First-principles data

| compound | symmetry | case | method | remark | result | experiment |
|---|---|---|---|---|---|---|
| HgBrCl | P21/m | - | r²SCAN+rVV10 | - | hole effective mass at 10° from the normal to the bc plane 1.2 m₀; hole effective mass along the b axis 1.9 m₀; hole effective mass at 10° from the c axis 4.0 m₀ | - |
| TeSe3O | P1 | holes | HSE06 with spin–orbit coupling | - | maximum S²σ/τ at 300 K 10 ×10¹⁰ W/(m K² s); maximum S²σ/τ at 600 K 16 ×10¹⁰ W/(m K² s); maximum S²σ/τ at 900 K 16 ×10¹⁰ W/(m K² s) | - |
| antifluorite Mg2Ge | #225 | (111) slab, 14.7 Å film | HSE06@PBE | - | surface ionization potential 3.47 eV | - |
| BaAu2SnS4 | C2221 | Au on Ba's site | r²SCAN+rVV10 with HSE06 band edges | - | unpaired electron count at charge 0 1; unpaired electron count at charge -1 0.00; unpaired electron count at charge -2 1 | - |
| epsilon-Cu3Sn | #59 | dilute Sr solute | DFT-r2SCAN | it replaces Sn | solution enthalpy at the solid solubility limit 3.00 eV; ΔV on adding the solute 15.7 Å³ per solute atom | - |
| tetragonal LaOCl (001) on top of rock-salt MgO (100) | - | - | r²SCAN+rVV10 | - | W_sep 0.327 J m-2; minimum interfacial distance 2.83 angstrom; interface dipole Δ -0.222 eV | - |
| CsPmCr2O8 | P-3m1 | - | DFT-r2SCAN | 4f levels left out | E_hull 0.0 meV atom⁻¹; density 3.44 g/cc | - |
| CsCl-type YRh | - | (100) slab, top layer half a plane of Rh, then Y | DFT-r2SCAN | - | vacuum work function 3.61 eV | - |
| Pb5SSe4 | I4/mmm | - | DFT-r2SCAN | - | V/N 28.9 Å3/atom | - |
| Ru2TiNiAl4 | P4mm | - | PET-OMat-S (machine-learned potential) | - | V/N 13.9 Å3/atom | - |
| MgAl2S4 | Fd-3m | at 600 K | DFT-r2SCAN | - | third-order force as a percentage of the second-order force for classical thermal displacements 22; percentage contribution of four-phonon processes to the scattering of heat-carrying phonons 9; wave-like tunneling share of κL in percent 13 | - |
| a-Hf0.3333O0.6667 | - | Cd_Hf, mean over sites | DFT-r2SCAN | the same calculation in HSE06 failed its lab check; a learned potential made the glass | (0/−) CTL above the VBM 0.89 eV; (−/2−) CTL above the VBM 0.62 eV; (0/2−) CTL above the VBM 0.75 eV | - |
| RbCl2F | #123 | (110) slab, 14.0 Å film | DFT-PBEsol | - | calculated Eg 2.26 eV | - |
| La2Pd2O5 | #84 | - | r²SCAN with spin–orbit coupling | The undoped crystal's own electrons and holes change the coefficient by 10 μV/K or more up to 10¹⁸ per cm³ at 900 K, and the second set's often at heavier doping and lower temperature too. Those values hang on the gap, and on giving electrons and holes the same relaxation time. r2SCAN usually makes a gap too narrow. HSE06 gives these bands a gap of 2.84 eV; The holes are so heavy that they may hop rather than move in bands, which the calculation assumes | σ/τ (undoped, 900 K) 0.0012 ×10¹⁸ per Ω m s | - |
| HgBeTe2 | #122 | H_i | the study of a defect (r²SCAN+rVV10, against HSE06's band edges) | - | energy of formation of the defect with the Fermi energy at the gap centre, in the growth limit that favours it 1.97 eV; H⁺ interstitial formation energy at the valence band edge 1.10 eV | - |
| cubic InP (110)/stannite Cu2CdGeTe4 (001) heterojunction | - | - | r²SCAN+rVV10 with HSE06 band edges | - | valence band offset ΔEv (positive if lower in the substrate) -0.89 eV; conduction band offset ΔEc (positive if lower in the substrate) -0.03 eV | - |
| cochromite (CoCr2O4) | - | - | r²SCANh | - | calculated Eg^dir 3.16 eV; density 5.25 g/cc; formation energy ΔEcp relative to the most competing phases -83 meV atom⁻¹ | band gap = 2.5 eV (single crystal, 10 K, optical conductivity onset from reflectivity), density = 5.2 g/cm³ (spinel, X-ray density) |
| Cu3AsTe4 | #121 | - | DFT-r2SCAN | - | magnetization M 0.00 Bohr magnetons per atom | - |
| ordered Sc0.25Ga0.75N | #8 | Ga_N, site 2a at 0.31 0 0.3, in the growth that favours it most | r²SCAN with HSE06 band edges | further charges may be stable | formation energy ΔEf with the Fermi level at the center of the bandgap 3.84 eV | - |
| ordered W0.5Mo0.5Si1.75Ge0.25 | #107 | - | DFT-r2SCAN | - | lowest zone-center optical phonon frequency (negative if imaginary) 155.2 cm⁻¹ | - |
| junction between AlSb0.1875P0.8125 and GaAs (substrate: GaAs(001)) | - | - | HSE06 with spin–orbit coupling | - | valence band offset ΔEv (positive if lower in the second layer) -0.448 eV; calculated band gap of the first layer 1.522 eV; calculated band gap of the second layer 1.304 eV | - |
| Sc4PdGe3 | #25 | - | DFT-r2SCAN | - | Sc 3d PDOS per atom integrated over occupied states 1.8; normalized first moment of the occupied Sc 3d projected density of states about EF -1.83 eV; Pd 4d PDOS per atom integrated over occupied states 9.2; normalized first moment of the occupied Pd 4d projected density of states about EF -3.66 eV; Ge 4s PDOS per atom integrated over occupied states 1.4; normalized first moment of the occupied Ge 4s projected density of states about EF -8.83 eV | - |
| SrAu2AgZn2 | P-3m1 | - | r²SCAN+SOC | doubtful: it includes the strain energy of another functional's geometry | formation energy -0.46 eV/atom | - |
| CeSi | #62 | - | MACE-MPA-0 (a learned potential that was trained on PBE), at its own relaxed structure and not DFT's | - | formation energy -0.66 eV/atom | - |